GGA-PBEsol predicts that Ti4Ru5Al [P4/mmm, no. 123] has a volume of 14 Å³ per atom.
SevenNet-l3i5+D3(BJ) (machine-learned potential) predicts that BiSb7O12 [P1, no. 1] has a volume of 16 Å³ per atom.
PBEsol+D3 predicts that GaAl2Sb3 [I-4m2, no. 119] has a volume of 29 Å³ per atom.
optB88-vdW gives tetragonal LaVO4 [I41/amd, no. 141] a volume of 15 Å³ per atom. When LaVO4 (P21/c) is measured, the volume is 13.90 Å³/atom (293 K, diffraction).
r²SCAN predicts that AgGa2Sn [C2/c, no. 15] has a volume of 21 Å³ per atom.
r²SCAN predicts that InHf5N4 [C2/m, no. 12] has a volume of 14 Å³ per atom.
r²SCAN gives NdIrGe [Pnma, no. 62] a volume of 20 Å³ per atom.
PET-OMat-S (machine-learned potential) predicts that Co3PtPd3Al [C2/c, no. 15] has a volume of 14 Å³ per atom.
SevenNet-0 (machine-learned potential) gives Ag4TeO5 [I4/m, no. 87] a volume of 15 Å³ per atom.
r²SCAN gives YAlGe2 [I4/mmm, no. 139] a volume of 20 Å³ per atom.
r²SCAN predicts that Pt2FeNi2Si2 [C2/m, no. 12] has a volume of 13 Å³ per atom.
BEEF-vdW predicts that LuSc2InN [P4/mmm, no. 123] has a volume of 19 Å³ per atom.
r²SCAN predicts that MgPd3In3 [R-3m] has a volume of 19 Å³ per atom.
r²SCAN gives Zn3WO6 [Pna21] a volume of 11 Å³ per atom.
r2SCAN-L gives Zn2SSe [R3m, no. 160] (+2% biaxial strain in the (0001) plane) a volume of 22 Å³ per atom.
r²SCAN predicts that V2Fe3Al [Cmmm] has a volume of 12 Å³ per atom.